Computed values

Compound & Space group & System & Method & Remark & Result & experiment \\
\hline
NaHfI5 & C2/m & - & r²SCAN & - & formation energy -1.14 eV atom⁻¹ & - \\
B2 BrCs & - & at 4 GPa & GGA-PBEsol & - & cell volume per atom 32.5 Å³/atom & - \\
GdNiCuZnGa2 & Cmcm & - & r2SCAN+rVV10 & - & cell volume per atom 16.0 Å³/atom & - \\
CaPd2As2 & I4/mmm & (100) surface, 8.6 Å film & GGA-PBEsol & - & work function 4.19 eV & - \\
CuRuZr$_2$ & Fm$\bar{3}$m, no. 225 & - & r²SCAN & - & formation energy -0.38 eV atom⁻¹ & - \\
BiSbSe3 & - & sheet, two layers, parallel, Se over a deeper Se & r2SCAN+rVV10 & - & computed E$_g$^dir 0.559 eV & - \\
B2 ScAl & Pm-3m & - & GGA-PBEsol & - & electron-phonon coupling strength λ 0.171; electron MFP at 300 K 12.86 nm & - \\
Cs$_3$O$_4$Ta & I$\bar{4}$2m, no. 121 & - & r²SCAN & - & cell volume per atom 26.0 Å³/atom & - \\
Ir$_2$Ni$_3$OsPt$_2$ & Pmm2, no. 25 & - & r²SCAN & - & maximum local magnetic moment 0.77 μB; magnetization 0.29 T; absolute spin polarisation at the Fermi level 12 %; E(lowest non-FM order) − E(FM) 9 meV per magnetic atom & - \\
Ir$_2$NaO$_6$ & P$\bar{3}$1m, no. 162 & - & GGA-PBEsol & - & maximum local magnetic moment 0.15 μB; magnetization 0.00 T; absolute spin polarisation at the Fermi level 0.0 %; E(lowest non-FM order) − E(FM) -5 meV per magnetic atom & - \\
Ba$_2$Co$_2$O$_5$ & P4/mmm, no. 123 & - & r2SCAN+U & - & density 6.21 g/cc & - \\
Li2NiAl3 & P3m1 & - & GGA-PBE & - & cell volume per atom 13.9 Å³/atom & - \\
hexagonal PZr & - & - & GGA-PBEsol & - & net magnetic moment μ 0.00 μ_B/atom & - \\
FeMnPRh & I$\bar{4}$, no. 82 & - & r²SCAN & - & maximum local magnetic moment 3.38 μB; magnetization 1.44 T; absolute spin polarisation at the Fermi level 25 %; E(lowest non-FM order) − E(FM) 19 meV per magnetic atom & - \\
YRuAsO & P4/nmm & wavelength: 633, thickness: 10 & PBEsol, for the best-conducting or the mean polarisation & - & lowest plasmon excitation energy (polarization-averaged or polarized along the best-conducting direction) 16.91 eV & - \\
CdHIS & Pmn2$_1$, no. 31 & - & optB86b-vdW & - & net magnetic moment μ 0.00 μ_B/atom & - \\
zinc-blende SZn & - & - & LDA & without LO-TO splitting & ω$_{max}$(Γ) 293 cm⁻¹ & highest zone-centre phonon = 278 cm⁻¹ (at 16 K, by Raman scattering) \\
Ba$_9$Sr$_{40}$Zn$_{26}$ & P2/m, no. 10 & - & r²SCAN & - & computed E$_g$ 0.00 eV & - \\
GeLi$_8$O$_6$ & P6$_3$cm, no. 185 & - & r2SCAN, of the electrons alone, at long wavelengths & - & refr. index 1.661; birefringence magnitude 0.006 & - \\
BaFe$_2$O$_4$ & Pmna, no. 53 & - & r2SCAN+U & - & density 4.80 g/cc; energy above the convex hull of competing phases 101 meV per atom & BaFe2O4 (hexagonal, P63/mmc): density = 4.78 g/cm³ (298 K, X-ray) \\
BN$_2$Sm & R$\bar{3}$m, no. 166 & - & r²SCAN & 4f moments left out & net magnetic moment μ 0.00 μ_B/atom & - \\
CuDyOTe & P4/nmm, no. 129 & - & r²SCAN & - & cell volume per atom 18.5 Å³/atom & - \\
ordered BaMo$_{0.5}$W$_{0.5}$O$_4$ & I$\bar{4}$, no. 82 & - & GGA-PBEsol & - & CBM effective mass 1.89 m0 & - \\
double perovskite IrMgO$_6$Pr$_2$ & - & - & r²SCAN & - & cell volume per atom 12.3 Å³/atom & - \\
InTe & Fm$\bar{3}$m, no. 225 & - & GGA-PBEsol & - & formation energy -0.29 eV atom⁻¹ & InTe (I4/mcm): formation enthalpy = -71.2 kJ/mol (298.15 K, direct synthesis in a calorimetric bomb) \\
InN$_3$ScY & I4mm, no. 107 & - & GGA-PBE & - & lowest zone-center optical phonon frequency (negative if imaginary) 86.17 cm⁻¹ & - \\
CaFe$_8$Nb$_4$ & P6/mmm, no. 191 & - & r²SCAN & - & density 7.41 g/cc; E$_{coh}$ 4.92 eV atom⁻¹; total density of states (TDOS) at E$_F$ 0.648 per eV per atom & - \\
ordered Mg$_{0.5}$Hg$_{0.5}$S & P$\bar{4}$m2, no. 115 & - & r²SCAN & doubtful: it includes the strain energy of another functional's geometry & formation energy -0.92 eV atom⁻¹ & - \\
HInSSi & Pmn2$_1$, no. 31 & - & r2SCAN+rVV10 & - & net magnetic moment μ 0.00 μ_B/atom & - \\
BaCuN & I4/mmm, no. 139 & - & r²SCAN & - & cell volume per atom 20.5 Å³/atom & BaCuN (C2/c): volume = 20.67 Å³/atom (diffraction) \\
Cd2B2O5 & P-1 & - & r²SCAN & - & net magnetic moment μ 0.00 μ_B/atom & - \\
Be$_4$NiSi & F$\bar{4}$3m, no. 216 & Be$_{Si}^{×}$, 24-atom cell, from the pure elements & r²SCAN & doubtful: it includes the strain energy of another functional's geometry & E$_f$ -1.15 eV & - \\